Within r²SCAN+rVV10 and r²SCAN, LiBaAs (space group No. 187) is found to have a position of the strongest Raman peak of 360 1/cm, an area fraction of the most intense Raman line in per cent of 75, a Raman efficiency dS/dΩ of the most intense line of 880 ×10⁻⁹ per cm per sr, a summed Raman efficiency ΣS_i (all peaks) of 1200 ×10⁻⁹ per cm per sr and a directionally averaged high-frequency permittivity of 8.09. Ca3Rh2H12 (space group P-3m1) was studied in DFT (r2SCAN), where its average partial charge on calcium by Bader partitioning equals 1.56 e, its average partial charge on rhodium by Bader partitioning equals 0.00 e and its average partial charge on hydrogen by Bader partitioning equals -0.39 e. Within DFT (r2SCAN), MnFePt4Ga2 (space group P4/mmm) is found to have a magnetic moment of 1.0 μB per atom. Within DFT (r2SCAN), BaAu₄Ge₃ (space group No. 123) is found to have a width of the photon-energy range with hyperbolic dispersion of 0.00 eV and a mean ε2 over 800–2500 nm (interband only, no Drude term) of 27. A dilute La solute in MnP-type NiSi (space group Pnma) was studied in DFT (r2SCAN) (remark: it replaces Si), where its heat of solution ΔH_sol at the solubility limit equals 4.29 eV and its relaxation volume ΔV_rel equals 19.4 Å³ per solute atom. Nb₃VMo₄ (space group No. 47) was studied in DFT (r2SCAN), where its mean atoms-in-molecules (AIM) basin volume for Nb equals 14.9 Å³, its mean atoms-in-molecules (AIM) basin volume for V equals 11.4 Å³ and its mean atoms-in-molecules (AIM) basin volume for Mo equals 18.2 Å³. Within DFT (r2SCAN), NbO2F (space group P212121) is found to have a m*_DOS (electrons) of 2.7 mₑ, a conduction band effective density of states Nc at 300 K of 1.1e+20 cm^-3, an energy difference between the first and second conduction bands of 0.00 eV, a hole effective mass of 6.2 mₑ, a density-of-states mass md* for holes of 9.9 mₑ and an effective valence band density of states (300 K) of 7.8e+20 cm^-3. tetragonal CsPb₂Br₅ (space group No. 140) was studied in B3LYP, Reuss's bound, as under hydrostatic pressure, where its bulk modulus B0 equals 8 GPa. In experiments on CsPb2Br5 (I4/mcm), the bulk modulus is 11.5 GPa (tetragonal layered, high-pressure diffraction).